Calculated properties

orthorhombic NiNb₅ (#65), +1% biaxial strain in the (001) plane
functional: MACE-MPA-0 (machine-learned potential)
lowest optical phonon at the zone centre (negative if imaginary): 86.60 cm⁻¹

tetragonal HgNiYGe₂ (#119), on the lattice of YNiHgSi2
functional: DFT (PBEsol)
lowest optical phonon at the zone centre (negative if imaginary): 25.75 cm⁻¹

tetragonal Au₂Nb₂Sr (#139)
functional: HSE06 hybrid DFT
lowest optical phonon at the zone centre (negative if imaginary): 46.92 cm⁻¹

monoclinic Pb₃CdSSeTe₂ (#8)
functional: DFT (PBEsol)
lowest optical phonon at the zone centre (negative if imaginary): 30.75 cm⁻¹

orthorhombic C₂H₂N₂S (#62), at 4 GPa
functional: rVV10
lowest optical phonon at the zone centre (negative if imaginary): 25.59 cm⁻¹

cubic Al₄As₃Bi (#215), on the lattice of Ga4As3Bi
functional: HSE06 hybrid DFT
lowest optical phonon at the zone centre (negative if imaginary): 73.95 cm⁻¹

cubic Fe₄RuV (#216)
functional: MACE-MPA-0 (machine-learned potential)
lowest optical phonon at the zone centre (negative if imaginary): 120.8 cm⁻¹

2H delafossite CuYO₂, +2.4% shear strain between [11-20] and [1-100]
functional: DFT (PBEsol)
lowest optical phonon at the zone centre (negative if imaginary): 37.41 cm⁻¹
mean electronic relative permittivity: 5.068
long-wavelength refractive index (mean over directions): 2.251

cubic ordered Ca₃In₀.₅Ga₀.₅O (#225), at 4 GPa
functional: r2SCAN meta-GGA
lowest optical phonon at the zone centre (negative if imaginary): 46.35 cm⁻¹

Pb2Sn2S3Se (R3m)
functional: DFT (PBEsol)
lowest optical phonon at the zone centre (negative if imaginary): 37.27 cm⁻¹

cubic NiTaSi (#216), at 20 GPa
functional: MACE-MPA-0 (machine-learned potential)
lowest optical phonon at the zone centre (negative if imaginary): 241.9 cm⁻¹

MnPtCu2 (I4/mmm), +3% uniaxial strain along [110]
functional: PET-OMat-S (machine-learned potential)
lowest optical phonon at the zone centre (negative if imaginary): 139.0 cm⁻¹

rhombohedral Al₃Ga₄PAs₆ (#160), +3% uniaxial strain along [0001], other dimensions held
functional: r2SCAN meta-GGA
lowest optical phonon at the zone centre (negative if imaginary): 38.71 cm⁻¹

trigonal Al₃BP₃Sb (#156), at 4 GPa
functional: PET-OMat-S (machine-learned potential)
lowest optical phonon at the zone centre (negative if imaginary): 56.39 cm⁻¹

In4PAsSb2 (Pmm2), +1% biaxial strain in the (001) plane
functional: r2SCAN meta-GGA
lowest optical phonon at the zone centre (negative if imaginary): 38.00 cm⁻¹

NiS2 (P-3m1)
functional: rVV10
lowest optical phonon at the zone centre (negative if imaginary): 216.5 cm⁻¹

triclinic SAt (#2)
functional: BEEF-vdW
remark: doubtful: it relaxed to a cell whose proportions differ from the given one's by over 8%
lowest optical phonon at the zone centre (negative if imaginary): 41.16 cm⁻¹

1T-SnSe2 (P-3m1), +1.5% uniaxial strain along [11-20]
functional: PET-OMat-S+D3(BJ) (machine-learned potential)
lowest optical phonon at the zone centre (negative if imaginary): 124.5 cm⁻¹
mean lattice thermal conductivity at 300 K: 5.062 W/(m K)
lattice thermal conductivity across the c axis at 300 K: 7.002 W/(m K)
lattice thermal conductivity along the c axis at 300 K: 1.181 W/(m K)
mean lattice thermal conductivity at 300 K with a single isotope of each element: 5.149 W/(m K)
experimental value: unstrained SnSe2 (P-3m1): thermal conductivity 6.9 W/(m K) (single crystal, in the basal plane, 300 K, laser flash), thermal conductivity 0.9 W/(m K) (single crystal, along c, 300 K, laser flash)

Pb7S5SeTe (R3m)
functional: DFT (PBEsol)
lowest optical phonon at the zone centre (negative if imaginary): 24.85 cm⁻¹

trigonal Al₂Hf₄CB (#164)
functional: DFT (PBEsol)
lowest optical phonon at the zone centre (negative if imaginary): 49.74 cm⁻¹
resistivity from phonons at 300 K (in the basal plane): 26.43 μΩ cm
resistivity from phonons at 300 K (along c): 275.4 μΩ cm
electron-phonon coupling constant λ: 0.548
electrons' mean free path at 300 K: 4.859 nm

tetragonal Cd₂MgSTe₂ (#119)
functional: DFT-LDA
lowest optical phonon at the zone centre (negative if imaginary): 37.70 cm⁻¹

rhombohedral InSc₂Se (#166)
functional: PET-MAD-S 1.6 (machine-learned potential)
lowest optical phonon at the zone centre (negative if imaginary): 100.1 cm⁻¹

trigonal Zn₂LaBaSi₂ (#164), +2% biaxial strain in the (0001) plane, other dimensions held
functional: DFT (PBEsol)
lowest optical phonon at the zone centre (negative if imaginary): 68.53 cm⁻¹

GdAsO4 (I41/amd)
functional: PBE0
lowest optical phonon at the zone centre (negative if imaginary): 100.3 cm⁻¹